Calculated properties

compound	symmetry	functional	computed least direct gap [eV]	computed band gap with spin-orbit coupling [eV]	computed least direct gap with spin-orbit coupling [eV]	experiment
Cl2O5Sb4	No. 14	hybrid DFT (HSE06)	3.95	3.41	3.88	band gap = 3.36 eV (monoclinic, powder, UV-vis diffuse reflectance)
Tl2AgBr2Cl	Cmc21	hybrid DFT (HSE06)	3.29	3.03	3.03	-